Computed values

compound  space group  method  result  lab value
orthorhombic S4 Sn1 Yb2  Cmmm  DFT (r2SCAN)  volume 24.4 Å³/atom  -
trigonal strontium perrhenate  P-3  DFT (r2SCAN)  formation energy -2.18 eV/atom  -
rhombohedral Cl1 O3 Rb1  R3m  DFT (PBEsol)  lowest optical phonon at the zone centre (negative if imaginary) 74.11 cm⁻¹  -
Pd5AlI2  I4/mmm  r²SCAN+rVV10  volume 20.2 Å³/atom  volume = 20.07 Å³/atom (diffraction)